We ran PBEsol+DMFT on rhombohedral Hf2 Mn3 Ni1 (space group R-3m) and found that its electronic heat capacity coefficient γ is 18.378 mJ/(mol K²).

We ran PBEsol+DMFT on the alpha-FeSi2 (110) surface (5.7 Å slab) and found that its electronic heat capacity coefficient γ is 9.897 mJ/(mol K²).

When orthorhombic Ga1 Ru1 Zn1 (space group Pmmm) is calculated with PBEsol+DMFT, the electronic heat capacity coefficient γ is 3.837 mJ/(mol K²).

When the rhombohedral Ag1 Ru2 Y4 (10-11) surface (space group R-3m) (8.2 Å slab) is calculated with PBEsol+DMFT, the electronic heat capacity coefficient γ is 12.236 mJ/(mol K²).

When Cd2InVAs4 (space group I-4) (-0.75% biaxial strain in the (001) plane) is calculated with PBEsol+DMFT, the electronic heat capacity coefficient γ is 1.616 mJ/(mol K²).

We ran PBEsol+DMFT on C40 TiSi2 (ε_[1-100] = +0.5%, uniaxial) and found that its electronic heat capacity coefficient γ is 3.183 mJ/(mol K²). As measured, TiSi2 (Fddd) has a Sommerfeld coefficient of 3.36 mJ/(mol K²) (from 1.6 to 22 K, from the heat capacity, on a single crystal).

When orthorhombic Au2 Co1 Cu1 Sn2 (space group Immm) (under uniaxial strain of +1.5% in the [100] direction, other dimensions fixed) is calculated with PBEsol+DMFT (remark: not the ground state), the electronic heat capacity coefficient γ is 19.116 mJ/(mol K²).

We ran PBEsol+DMFT on LaCo2Si2 (space group Fmmm) and found that its electronic heat capacity coefficient γ is 9.350 mJ/(mol K²).

When orthorhombic Ni5 Sn1 (space group Cmmm) is calculated with PBEsol+DMFT, the electronic heat capacity coefficient γ is 28.722 mJ/(mol K²).

We ran PBEsol+DMFT on the trigonal O1 Pb2 Ti6 (10-10) surface (space group P-3m1) (5.1 Å slab) and found that its electronic heat capacity coefficient γ is 33.840 mJ/(mol K²).

We ran PBEsol+DMFT on rhombohedral Ag1 Au1 Ni1 Sr1 (space group R3m) and found that its electronic heat capacity coefficient γ is 7.100 mJ/(mol K²).

When Ir5Pd (space group P4/mmm) is calculated with PBEsol+DMFT, the electronic heat capacity coefficient γ is 14.472 mJ/(mol K²).

We ran PBEsol+DMFT on tetragonal Ag1 Ni4 Zn5 (space group P4/mmm) and found that its electronic heat capacity coefficient γ is 9.47 mJ/(mol K²).

When tetragonal Hg1 Ni2 Sc3 (space group P4/mmm) is calculated with PBEsol+DMFT, the electronic heat capacity coefficient γ is 11.154 mJ/(mol K²).

When tetragonal Ca1 Ga4 V2 (space group I4/mmm) is calculated with PBEsol+DMFT, the electronic heat capacity coefficient γ is 22.365 mJ/(mol K²).

We ran PBEsol+DMFT on the tetragonal Co2 Se2 Tl1 (101) surface (space group I4/mmm) (3.6 Å slab) and found that its electronic heat capacity coefficient γ is 27.815 mJ/(mol K²).